DFT results

We ran r2SCAN+rVV10 on a random alloy of Sb₀.₅Bi₀.₅ (R3̄m) and found that its volume is 33.3 Å³/atom.
We ran HSE06 hybrid DFT on Ga₂AlN₃ (Imm2) and found that its volume is 11.0 Å³/atom.
When Hf₂Zn₃ (I4/mmm) is calculated with r2SCAN meta-GGA, the volume is 16.9 Å³/atom.
We ran r2SCAN+rVV10+SOC on Ga₄SnSb₂Te (I4̄2m) (at p = 8 GPa) and found that its volume is 25.7 Å³/atom.
We ran mBEEF on Ti3Mo3Ge2Si (P-62m) (-2% uniaxial strain along [0001]) and found that its volume is 15.0 Å³/atom.
When CsLiTeCl₆ (P312) is calculated with PET-MAD-S 1.6 (machine-learned potential), the volume is 33.3 Å³/atom.
We ran r2SCAN meta-GGA on Ru₃GaC (Pm3̄m) and found that its volume is 12.8 Å³/atom.
When Li2Ca2MgSn2Te6 (R3m) is calculated with r2SCAN meta-GGA, the volume is 30.9 Å³/atom.
We ran r2SCAN+U on ZrVO₄ (I4₁/a) and found that its volume is 10.7 Å³/atom.
When Cs2NaBiCl6 (R-3) is calculated with r2SCAN+rVV10, the volume is 31.2 Å³/atom. In experiments on Cs2NaBiCl6 (Fm-3m), the volume is 31.87 Å³/atom (298 K, diffraction).
We ran r2SCAN meta-GGA on Ni₂AsTe₂ (P6₃/mmc) and found that its volume is 21.0 Å³/atom.
When CuHg(SeO3)2 (P21/c) is calculated with r2SCAN+U, the volume is 14.8 Å³/atom. In experiments on it, the volume is 14.51 Å³/atom (293 K, diffraction).